* C3H6MoN2O6 in P21/m, at 3 GPa: r2SCAN+rVV10 volume 9.3 Å³ per atom [experimental value: C3H6MoN2O6 (P21/m) at ambient pressure: volume = 10.82 Å³/atom (173 K, diffraction)]